Laboratory data

composition & method & cell volume \\
\hline
CdO (Fm-3m, 8 atoms per cell, 298 K) & experiment & 103.5 Å³, or 12.94 Å³ per atom \\
H3C6SO2 (P21/c, Z = 4, 293 K, diffraction) & experiment & 539.3 Å³, or 11.24 Å³ per atom \\
ZnGeP2 (chalcopyrite, I-42d, 16 atoms per cell) & experiment & 320.3 Å³, or 20.02 Å³ per atom \\
YTiO3 (Pnma, Z = 4, 127 K, diffraction) & experiment & 229.5 Å³, or 11.47 Å³ per atom \\
C14H24Br3CoN4 (P-1, 46 atoms per cell, 100 K, diffraction) & experiment & 449 Å³, or 9.76 Å³ per atom \\
PbI2 (R-3m, hexagonal axes, Z = 6, diffraction) & experiment & 753.1 Å³, or 41.84 Å³ per atom \\
LiCdBO3 (P-6, 18 atoms per cell, diffraction) & experiment & 195.8 Å³, or 10.88 Å³ per atom \\
LaVO3 (Pnma, 20 atoms per cell, diffraction) & experiment & 242.2 Å³, or 12.11 Å³ per atom \\